According to PBE, Na₅HoTe₄ [Pmmn] (remark: 4f levels left out) has a theoretical E_g^dir of 2.45 eV.
According to LDA, B3 BeS (+2.4% uniaxial deformation along [111], cell otherwise fixed) has a hole effective mass m_h* harmonically averaged over directions of 0.456 mₑ, an E(ε) − E(0) of 5.115 meV/atom and a uniaxial stress (tension positive) of 4.909 GPa.
When unstrained Sn (Fd-3m) is measured, the volume is 34.19 Å³/atom (diffraction). According to PBE, alpha-Sn [Fd-3m] (+3% biaxial strain in the (001) plane) has an average volume per atom of 38 Å3/atom.
At the HSE06 level, WSBr4 [I4] shows a theoretical E_g^dir of 2.31 eV.
At the r2SCAN+rVV10 level, CsCrI₃ [C2/c] shows a formation energy of -1.1 eV atom⁻¹.
According to phonons alone in PBEsol, at 300 K, RhSi [Pnma] has a 300 K mean free path of conduction electrons of 6.5 nm.
At the PBEsol level, Na7LiSe4 [P-43m] shows a Hill shear modulus of 14.89 GPa, a Hill-averaged Young's modulus of 37.63 GPa, a highest Γ-point phonon frequency of the simulation cell of 264.6 cm-1, a mixing energy relative to Li₂Se and Na₂Se in the Fm3̄m structure of 18.37 meV/atom, a ν_VRH of 0.264 and a v_L (polycrystal) of 4.157 km/s.
As measured, Li (Fm-3m) has a volume of 21.35 Å³/atom (diffraction). According to PBEsol, fcc Li has an average volume per atom of 20 Å3/atom.
At the r²SCAN level, ZrBrCl [C2/m] shows a net magnetization of 0.0 μB/atom.
According to HSE06, Pb₅Ta₄O₁₅ [R3̄m] has an average volume per atom of 14 Å3/atom.
According to PBE+D3(BJ), a sheet of TiSnS4 [C2/m] (2 layers) has a cleavage energy E_cl of 0.4 J/m2.
According to r2SCAN+rVV10, Cd2OBr2 [P3m1] has a formation energy of -1.0 eV atom⁻¹.